Calculated properties

KMgRuCl6 (space group P312)
functional: DFT-HSE06
calculated direct band gap: 2.18 eV

CuRh5S8 (space group F-43m)
functional: DFT-r2SCAN
ρ: 5.84 g/cm³

orthorhombic ordered Ta₀.₂₅Nb₀.₇₅S₂ (space group Immm)
functional: DFT (LDA)
remark: doubtful: it includes the strain energy of another functional's geometry
formation energy from the elements: -1.0 eV atom⁻¹

monoclinic Ti₄HgCa₃O₁₂ (space group P2₁/m), gap: own, wavelength: 589, thickness: 500
functional: r²SCAN with independent particles and r²SCANh's gap, at long wavelengths
zero-frequency IPA refractive index n(0): 2.33
independent-particle birefringence Δn in the long-wavelength limit: 0.039

trigonal InVHfN (space group P-3m1)
functional: DFT-r2SCAN
ρ: 9.882 g/cm³
⟨dNN⟩: 2.329 Å
length of lattice vector a: 3.173 Å
c: 13.81 Å
mean V-site bond distance (CN = 3): 2.024 Å

hexagonal Rh₃Co₃W₂ (space group P-6m2)
functional: DFT-r2SCAN
bulk modulus K: 265 GPa

rhombohedral GaV₂C (11-20) surface (space group R-3m), 4.4 Å thick layer
functional: BLYP
remark: doubtful: it includes the strain energy of another functional's geometry
surface energy per unit area: 2.0 J m⁻²

monoclinic Au₂Pd₂Ti (space group P2₁/m)
functional: DFT-r2SCAN
distance between the nearest titanium and gold atoms: 2.73 Å
distance between the nearest palladium and gold atoms: 2.76 Å

monoclinic KH₃FPO₄ (space group P2₁/c)
functional: DFT-r2SCAN
elastic stiffness constant C46: -5.4 GPa

P2/c InTaO4(010) on P42/nmc HfO2(001)
functional: r²SCAN+rVV10
W_sep: 2.58 J m⁻²
shortest film–substrate distance: 2.17 Å
interface dipole barrier: -1.05 eV

cubic Rh₇Sc (space group Fm-3m)
functional: DFT-r2SCAN
mean Bader charge on scandium atoms: 1.59 e
mean Bader charge on rhodium atoms: -0.23 e

orthorhombic Pt₃Ta (010) surface (space group Pmmn), a half-occupied layer of TaPt termination above 2 Pt
functional: DFT-r2SCAN
isotropic surface stress f (tensile positive): 2.7 N/m

GaNaGe₂O₆ pyroxene
functional: DFT-r2SCAN
volume per atom: 11 Å3/atom
lab value: volume 11.46 Å³/atom (293 K, diffraction)

hexagonal ordered Ge₀.₂Si₀.₈C (space group P6₃mc)
functional: a fit to the RPA's screening (on r²SCAN's bands)
inverse screening length μ: 1.42 Å⁻¹

monoclinic Cr₅RbO₈ (space group C2/m)
functional: r²SCAN+U
hole eff. mass (b direction): 3.1 m₀
hole effective mass at 24° from [101]: 4.3 m₀

BaSnF6 (space group Fm-3m), +0.8% biaxial strain in the (001) plane
functional: PBEsol+D3
lowest zone-center optical phonon frequency (negative if imaginary): -35.36 1/cm

tetragonal GaRh₂CaGe (space group P4/nmm)
functional: DFT-r2SCAN
energy width ΔE of the hyperbolic window: 0.00 eV
mean interband ε″ (800–2500 nm): 42

CsLi2SeBr (space group I4mm)
functional: DFT-HSE06
calculated energy gap: 4.2 eV

rhombohedral Ni₉Ta₂La (space group R-3m)
functional: DFT-r2SCAN
EFG Vzz (La): -1.33 ×10²¹ V/m²
EFG asymmetry (La): 0.00
magnitude of the La quadrupole coupling constant: 6.64 MHz
La NQR frequency ν_NQR (highest line): 1.42 MHz
EFG Vzz (Ta): 10.2 ×10²¹ V/m²
EFG asymmetry (Ta): 0.00

tetragonal AgCrY₂C (space group P4/mmm)
functional: DFT-r2SCAN
ρ × λ (worst axis): 28.3 ×10⁻¹⁶ Ω m²
current spin polarisation P: 14 %

orthorhombic NbBi₃O₇ (space group C222₁)
functional: vdW-DF2
calculated largest energy gap near the Fermi level: 2.062 eV
calculated energy gap between occupied and unoccupied states: 2.062 eV

orthorhombic CrNi₂Se₄ (space group Imma)
functional: DFT-r2SCAN
elastic stiffness constant C11: 122 GPa
elastic stiffness constant C12: 47.6 GPa
elastic stiffness constant C13: 46.9 GPa
elastic stiffness constant C22: 121 GPa
elastic stiffness constant C23: 56.2 GPa
elastic stiffness constant C33: 117 GPa

orthorhombic Rh₂LiSi (space group Immm)
functional: PET-MAD-S 1.6 (machine-learned potential)
frequency of the highest optical mode at Γ in the computed cell: 503.6 1/cm

orthorhombic In₃Se₂ (space group Fdd2)
functional: r²SCAN+rVV10
G-modulus: 14.1 GPa
Young's modulus: 37.9 GPa
Poisson's ratio: 0.35
ρ: 6.55 g/cm³
bulk modulus B: 40.4 GPa
universal elastic anisotropy index: 2.3